Calculated properties

| formula | symmetry | case | method | remark | result | experimental value |
|---|---|---|---|---|---|---|
| orthorhombic Sc4As3S | No. 65 | - | r2SCAN+rVV10 | - | electronic DOS in a window of about ±0.4 eV centered on the Fermi energy 0.252 states/eV per atom | - |
| Y2CoSi2 | C2/m | - | DFT-r2SCAN | - | rigidity modulus 69.5 GPa; Young's modulus 169 GPa; Poisson's ratio (μ) 0.22; ρ_calc 5.15 g/cm^3; bulk modulus −V(∂P/∂V) 98.5 GPa; universal elastic anisotropy index 0.19 | - |
| tetragonal CdAs2 | No. 98 | (100) surface plane, 2 As termination above As, from the bulk band edges | r2SCAN+rVV10 | - | surface EA 4.75 eV | - |
| triclinic HgSe2·2NH3 | No. 2 | - | r2SCAN+rVV10 | - | distance to the convex hull 55 meV/atom; energy of cohesion 2.97 eV per atom; ρ_calc 4.51 g/cm^3; ΔH_f (incl. SOC) -0.262 eV per atom | - |
| Mg3CdO4 | Pmn21 | - | DFT-r2SCAN | - | specific heat c at T = 300 K 0.611 J g⁻¹ K⁻¹ | - |
| post-perovskite Fe2O3 | Cmcm | - | DFT-HSE06 | - | calculated VBM–CBM gap 2.30 eV | Fe2O3 (α): band gap 2.2 eV (300 K, indirect) |
| alpha-GaN | - | complex of calcium substituting for gallium and zinc substituting for gallium | DFT-HSE06 | the host may rearrange around Ca_Ga–Zn_Ga(+1) | binding energy E_b (Fermi level at the valence band maximum, energy released on pairing) 0.93 eV | - |
| tetragonal TiPdPtGa | No. 119 | - | DFT-r2SCAN | - | DOS at E_F with SOC 0.33 per eV per atom | - |
| orthorhombic Gd2Ni2In | No. 65 | 155Gd Mössbauer parameters | DFT-r2SCAN | - | δ(Gd) relative to the SmPd3 source 0.22 mm/s; signed quadrupole coupling constant (QCC) of Gd -1.31 mm/s; main component V_zz of the EFG tensor at Gd -2.98 ×10²¹ V/m²; asymmetry parameter η of the Gd EFG tensor 0.46 | - |
| Cs5BaBr6 | C2/m | - | r2SCAN+rVV10 | - | resistivity–mean free path product along the worst axis 103 ×10⁻¹⁶ Ω m² | - |
| rhombohedral HfTiFe3Sb2 | No. 160 | - | revTPSS | - | hole effective mass (harmonic mean over directions) 0.619 m0; median photon energy hν for optical transitions 2.299 eV | - |
| tetragonal RbScHf2O6 | No. 123 | keeping the RbAlHf2O6 lattice | DFT-HSE06 | - | calculated minimum direct band gap 3.208 eV | - |
| Na3TbHo2S6 | C2/m | - | DFT-HSE06 | 4f levels left out | calculated smallest valence-to-conduction band separation at the same k-point 3.59 eV | - |
| tetragonal Mn6Sn2CN | No. 123 | - | DFT-r2SCAN | - | hyperbolic window width 0.00 eV; average interband ε₂ between 800 and 2500 nm 33 | - |
| orthorhombic Mg5Au2Ga | No. 55 | - | DFT-r2SCAN | - | color coordinate L* 91; a* coordinate in CIELAB color space -1; colour coordinate b* 1; C* 1 | - |
| tetragonal DyNbO4 | No. 88 | interstitial oxygen, at the chemical potential limit most favorable to the defect | r2SCAN with HSE06 band edges | - | formation energy at the VBM for charge state +2 0.87 eV; formation energy at the VBM for charge state +1 1.70 eV; formation energy at the VBM for charge state 0 2.63 eV; formation energy at the VBM for charge state -1 5.29 eV; formation energy at the VBM for charge state -2 7.71 eV | - |
| tetragonal MgTa2O6 | No. 136 | biaxially strained by -4.5% in the (001) plane | DFT-HSE06 | - | calculated VBM–CBM gap 4.78 eV | unstrained MgTa2O6 (P42/mnm): band gap 4.28 eV (absorption edge in optical transmission) |
| CH/PtSeS bilayer | - | - | HSE06 with r2SCAN's spin-orbit shift | - | calculated band gap E_g of PtSeS 2.11 eV; calculated band gap E_g of CH 4.32 eV | - |
| orthorhombic KO(110) grown on cubic ZnS(110) | - | - | r2SCAN+rVV10 | - | ideal work of separation (W_sep) 0.54 J/m^2; minimum interfacial distance 1.96 Å; interfacial dipole -1.96 eV | - |
| hexagonal Ru2B3(10-10) grown on orthorhombic PtF4(110) | - | - | r2SCAN+rVV10 | this method failed a lab check: work of separation | ideal work of separation (W_sep) 3.17 J/m^2 | - |
| RhSb deposited on diamond(110) | - | - | r2SCAN with HSE06 band edges | this method failed its lab check | Schottky barrier height for electrons 4.08 eV; Schottky barrier height for holes 1.22 eV | - |
| Si20.6Mg19O60.3 glass | - | - | DFT-HSE06 | a learned potential made the glass | calculated band gap including tail states 5.493 eV | - |
| hexagonal FrMgI3 | No. 194 | - | r2SCAN+rVV10 | - | bulk elastic modulus 15 GPa | - |
| K2CuP4O12 | Cc | - | r2SCAN+U | - | mean K Bader volume 19.7 Å^3; mean Cu Bader volume 9.7 Å^3; mean P Bader volume 2.9 Å^3; mean O Bader volume 16.1 Å^3 | - |